First-principles data

crystal & symmetry & system & functional & remark & result & measured \\
\hline
SrAu$_4$Ga$_2$Al & R-3m & - & r2SCAN & - & Drude plasma energy ħΩ_p 5.70 eV; v$_F$,rms 9.42 ×10⁵ m/s; product of electrical resistivity ρ and carrier mean free path λ 15.2 ×10⁻¹⁶ Ω m²; minimum plasma frequency 2.61 eV; maximum plasma energy ħω_p 6.74 eV; resistivity–mean free path product along the best axis 11.3 ×10⁻¹⁶ Ω m² & - \\
ZrTaAl & Imma & - & r2SCAN & - & Zr 4d orbital occupancy per atom 2.9; DOS-weighted average of E − E$_F$ over occupied Zr 4d states -1.47 eV; Ta 5d orbital occupancy per atom 4.2; DOS-weighted average of E − E$_F$ over occupied Ta 5d states -1.76 eV; Al 3p orbital occupancy per atom 2.4; DOS-weighted average of E − E$_F$ over occupied Al 3p states -2.68 eV & - \\
C$_2$N$_2$S$_3$ & Pnma & - & r2SCAN+D3(BJ) & - & calculated density 1.869 g/cm³; average distance from each atom to its closest neighbor 1.440 Å; lattice parameter along the a axis 9.958 Å; b 12.71 Å; c lattice constant 4.161 Å; d$_{avg}$ (S site to first-shell neighbours) 1.877 Å & a = 10.14, b = 12.82, c = 4.35 Å (diffraction, on the paper's own axes) \\
Sr$_3$Co$_2$TiO$_9$ & C2 & - & r2SCAN+U & - & mean Sr Bader volume 15.2 Å3; mean Co Bader volume 6.9 Å3; mean Ti Bader volume 6.7 Å3; mean O Bader volume 12.0 Å3 & - \\
MgGe$_2$O$_5$ & P-1 & substitutional Li impurity at the Mg site & r2SCAN with HSE06 band edges & further charges may be stable & full width at half maximum of the emission band at room temperature for electron capture at charge 0 0.71 eV & - \\
C$_{16}$H$_{14}$F$_3$N$_5$O & P2$_1$ & - & HSE06 & - & calculated min. direct gap 4.50 eV; calculated E$_{gap}$ with SO coupling 4.47 eV & - \\
C$_{15}$H$_{10}$N$_2$OS & P-1 & - & r2SCAN+rVV10 & - & C 2p orbital occupancy per atom 2.7; band center ε_2p − E$_{VBM}$ of occupied C states -5.11 eV; H 1s orbital occupancy per atom 0.7; band center ε_1s − E$_{VBM}$ of occupied H states -5.75 eV; O 2p orbital occupancy per atom 4.1; band center ε_2p − E$_{VBM}$ of occupied O states -4.53 eV & - \\
HfCoSi$_2$ & Immm & - & r2SCAN & - & absorption cross section per unit volume of a small sphere in water from 400 to 700 nm 12 μm²/μm³; absorption cross section per unit volume of a small sphere in water from 700 to 1350 nm 6.3 μm²/μm³ & - \\
Ag$_2$NiNpO$_6$ & R-3 & - & r2SCAN+U & - & calculated E$_{gap}$ with SO coupling 0.00 eV & - \\
Ag$_3$SbF$_{12}$(001) surface & P-1 & terminated by half a layer of F, with F and F beneath, from the bulk band edges & r2SCAN & - & surface ionization energy 7.94 eV & - \\
BaSrGaGeN & P21/m & at 300 K & r2SCAN+rVV10 & - & frequency below which phonons contribute 50% of κ$_L$ in 100 nm grains 57 cm-1; frequency below which phonons contribute 90% of κ$_L$ in 100 nm grains 115 cm-1 & - \\
C2/m NbSb$_2$(001)/Pmc2$_1$ InGaN$_2$(010) [wurtzite (10-10)] interface, fit 2 & - & - & r2SCAN+rVV10 with HSE06 band edges & this method failed a lab check: a barrier's change between two metals on one substrate & electron Schottky barrier -0.00503 eV; hole Schottky barrier 1.60 eV & - \\
LuScCu2O2Se2 & P4mm & -4.5% uniaxial strain along [110] & TASK & - & hole effective mass m$_h$* harmonically averaged over directions 0.712 m₀; median optical transition energy E$_{med}$ 6.632 eV & - \\
Na$_4$TeO$_5$ & P-1 & valence-band holes & HSE06 with spin–orbit coupling & The holes are so heavy that they may hop rather than move in bands, which the calculation assumes & absolute Seebeck coefficient S(T = 300 K) at doping level N = 1e+18 cm⁻³ 809 uV/K; absolute Seebeck coefficient S(T = 300 K) at doping level N = 1e+19 cm⁻³ 611 uV/K; absolute Seebeck coefficient S(T = 300 K) at doping level N = 1e+20 cm⁻³ 413 uV/K; absolute Seebeck coefficient S(T = 300 K) at doping level N = 1e+21 cm⁻³ 217 uV/K & - \\
SrPdF4 & I4/mcm & at 600 K & r2SCAN & - & frequency below which phonons contribute 50% of κ$_L$ in 100 nm grains 56 cm-1; frequency below which phonons contribute 90% of κ$_L$ in 100 nm grains 142 cm-1 & - \\
TmCrTeO$_6$ & P-31c & temperature: 300 K & r2SCAN+U & - & lattice contribution to the thermal conductivity 13 W/mK; isotopically pure lattice thermal conductivity 13 W/mK; lattice thermal conductivity at a grain size of 100 nm 7.6 W/mK; phonon thermal diffusivity D$_{ph}$ 5.2 mm²/s; constant-volume volumetric heat capacity ρc_v 2.52 MJ/(m³ K); specific-heat-weighted anharmonic phonon linewidth in percent of frequency 0.74 & - \\